Calculated properties

SrZn2In5 (space group Immm) by r2SCAN => V/N 24.9 Å3/atom
Hf$_3$TiN$_2$ (space group Amm2, orthorhombic) by PBEsol => V/N 14.3 Å3/atom
Cs2UO2(NO3)4 (space group P21/c) by r²SCAN+rVV10 => V/N 15.0 Å3/atom
CsCe$_2$Br$_6$ (space group P$\bar{3}$1m, trigonal) by r²SCAN+U => V/N 46.2 Å3/atom
rhombohedral BaTiO$_3$ by PBEsol => V/N 12.7 Å3/atom; vs experimental value: volume = 12.83 Å³/atom (diffraction)
Ni$_2$NbSi (space group Pmn2$_1$, orthorhombic) by r2SCAN => V/N 12.6 Å3/atom
rock salt PbS by LDA => V/N 24.9 Å3/atom; vs experimental value: volume = 25.91 Å³/atom (150 K, diffraction)
L12 NbRu3 (space group Pm-3m), +2% uniaxial strain along [001] by HSE06 => V/N 14.3 Å3/atom
La$_2$Zr$_2$O$_7$ (space group Cmc2$_1$, orthorhombic) by r2SCAN => V/N 14.8 Å3/atom; vs experimental value: La2Zr2O7 (Fd-3m): volume = 14.35 Å³/atom (diffraction)
FeB-type MnB (space group Pnma), +0.75% uniaxial strain along [010] by PBEsol => V/N 8.1 Å3/atom; vs experimental value: unstrained MnB (Pnma): volume = 8.58 Å³/atom (diffraction)
La$_2$PtZn (space group P2$_1$/m, monoclinic) by r2SCAN => V/N 26.4 Å3/atom
La$_2$RhPt$_3$Al$_4$ (space group P$\bar{4}$m2, tetragonal) by r2SCAN => V/N 19.2 Å3/atom